First-principles data

[HSE06, with the vacuum from r2SCAN+rVV10] monoclinic Y2O2(SeO3) (space group P21/m, No. 11), (001) surface: surface ionization energy (HSE06) = 6.99 eV, E_vac − E_C (HSE06) = 1.33 eV
[DFT-PBE] hexagonal YCr6Ge6 (space group P6/mmm, No. 191): total magnetic moment per atom = 0.00 Bohr magnetons per atom
[at 1064 nm, r2SCAN carried to HSE06's gap by Miller's rule] tetragonal NaZn2AlO4 (space group I-42m, No. 121), wavelength: 1064: maximum phase-matched d_eff at 1064 nm = 0.00 pm/V, phase-matched second-harmonic figure of merit d_eff²/n³ at a fundamental wavelength of 1064 nm = 0.00 pm²/V², orientationally averaged second-order non-linear coefficient d for a 1064 nm pump = 1.22 pm/V, max. d_SHG (all polarizations parallel, λ = 1064 nm) = 1.67 pm/V
[DFT-r2SCAN] orthorhombic NaLi2B2O4F (space group Ibam, No. 72): mass density = 2.35 g/cm³, crystal binding energy relative to isolated atoms = 5.47 eV/atom
[DFT-r2SCAN] cubic VMo7 (space group Im-3m, No. 229): total magnetic moment per atom = 0.00 Bohr magnetons per atom
[DFT-PBEsol] orthorhombic Si2P2O (space group Cmc21, No. 36): bulk modulus B_0 = 36 GPa
[DFT-r2SCAN] tetragonal TlBa2TaO6 (space group I4/m, No. 87): formation energy per atom = -2.68 eV/atom
[DFT-r2SCAN] hexagonal thorium disilicide (space group P6/mmm, No. 191): total magnetic moment per atom = 0.00 Bohr magnetons per atom
[DFT-r2SCAN] B2 PdCu, ε_biax = +2.4% in the (001) plane (remark: doubtful): N(E) within ~0.2 eV of E_F = 0.596 states/eV per atom
[DFT-r2SCAN] monoclinic AgPbO2 (space group C2/m, No. 12): ε_∞ = 6.74, min. optical phonon freq. (Γ point) = 55 cm⁻¹, highest phonon frequency at Γ with the non-analytical term correction = 572 cm⁻¹, average frequency ω_avg of the polar lattice vibrations = 92 cm⁻¹
[PBE+D3(BJ)] metallic silver, at p = 15 GPa: average volume per atom = 15.2 Å3/atom [lab value: Ag (Fm-3m) at ambient pressure: volume 17.05 Å³/atom (293 K, diffraction)]
[DFT-r2SCAN] Li2CuSb (space group F-43m): formation energy per atom = -0.48 eV/atom
[r2SCAN+rVV10] trigonal Ag2ZrCl6 (space group P-31m, No. 162): computed band gap E_g = 2.55 eV
[DFT-r2SCAN] trigonal ordered Cd0.5Zn0.5Se (space group P3m1, No. 156): computed E_g (direct) = 1.231 eV [lab value: Cd0.5Zn0.5Se (alloy, F-43m): band gap 2.1 eV (experimental value quoted from Adachi's 2009 compilation)]
[rev-vdW-DF2] Ta2Se (space group P4/nmm): average volume per atom = 18.9 Å3/atom [lab value: volume 18.67 Å³/atom (diffraction)]
[DFT-PBEsol] zinc telluride: polycrystalline shear modulus in the Voigt-Reuss-Hill approximation = 24.15 GPa, E_Hill = 62.75 GPa, elastic stiffness constant C11 = 72.97 GPa, elastic stiffness constant C12 = 41.64 GPa, elastic stiffness constant C44 = 32.29 GPa [lab value: shear modulus 23.5 GPa, Young's modulus 61.1 GPa, C11 71.3 GPa (300 K), C12 40.7 GPa (cubic), C44 31.2 GPa (cubic)]
[rev-vdW-DF2] alpha-SnSe (space group Pnma), sheet, 1 layer: cleaving energy = 0.49 J/m^2
[DFT-r2SCAN] monoclinic K5Ni2O6 (space group C2/m, No. 12): computed band gap E_g = 0.20 eV
[DFT-HSE06] CsIBr2 (space group R-3m): computed band gap E_g = 2.79 eV
[an independent-particle absorption spectrum with spin-orbit coupling (PBE, with HSE06's shift)] rhombohedral Mg2OsH6 (space group R-3, No. 148), gap: HSE06, wavelength: 532, thickness: 500: Abbe number including spin–orbit coupling = 31.2
[r2SCAN+D4] ScTeI (space group F-43m): total magnetic moment per atom = 0.00 Bohr magnetons per atom
[HSE (25% exact exchange in Si, 33% in Ge) defect energies with mass action] Si grown at 900 °C and doped with B to 10^19.4 cm⁻³: log₁₀ of the valence-band hole concentration in cm⁻³ = 19.40, supersaturation (μ − μ_sat) = 0.167 eV
[AM05] molybdenum, at p = 5 GPa: computed band gap E_g = 0.00 eV [lab value: Mo (Im-3m) at ambient pressure: band gap 0 eV (a metal, no gap)]
[DFT-r2SCAN] rhombohedral ordered Mg1.5Cd1.5Ag6Al (space group R-3m, No. 166): solar-weighted absorptance of a planar surface = 20 %, quasi-static Q_LSPR (−ε_1/ε_2) at 633 nm = 1.35, reflectivity at 633 nm = 69 %, daylight transmittance at a film thickness of 10 nm = 38 %, reflectivity difference ΔR between polarisations at λ = 633 nm = 12 points, intermediate-to-maximum principal plasma frequency ratio = 1
[r2SCAN+rVV10] cubic Cs2RbIrCl6 (space group Fm-3m, No. 225): average volume per atom = 30.8 Å3/atom
[PET-OMat-S (machine-learned potential)] Cu (space group Fm-3m): average volume per atom = 11.8 Å3/atom [lab value: volume 11.58 Å³/atom (diffraction)]
[DFT-PBE] orthorhombic CeSmAl2O6 (space group Pmc21, No. 26): mass density = 6.72 g/cm³, decomposition energy (negative if stable) = 10 meV atom⁻¹
[Boltzmann equation in PET-MAD, on a structure that the potential relaxed and DFT didn't] tetragonal ordered ZnSn0.5Ge0.5N2 (space group I-4, No. 82), temperature: 300: wave-like tunneling fraction of κ_L at room temperature from the Boltzmann transport equation with a machine learning potential = 0.0 %, fractional four-phonon scattering rate Γ_4/Γ_tot of heat-carrying phonons at room temperature from the Boltzmann transport equation (BTE) using an ML interatomic potential = 3 %, phonon mean free path at which the normalized cumulative κ_L reaches 0.5 (BTE with an MLFF, T = 300 K) = 242.9 nm
[DFT-PBEsol] cubic scandium trialuminide (space group Pm-3m, No. 221), with the lattice vectors of ScPt3: intrinsic resistivity at 300 K = 4.6 μΩ cm
[r2SCAN+rVV10] Cs3PtF (space group Pm-3m): mass density = 5.85 g/cm³, crystal binding energy relative to isolated atoms = 3.03 eV/atom
[DFT-r2SCAN] Co2Be (space group I4/mcm): mass density = 7.43 g/cm³, crystal binding energy relative to isolated atoms = 4.49 eV/atom, D(E_F) = 0.72 per eV per atom
[DFT-r2SCAN] Y2AlGe2 (space group Immm): total magnetic moment per atom = 0.00 Bohr magnetons per atom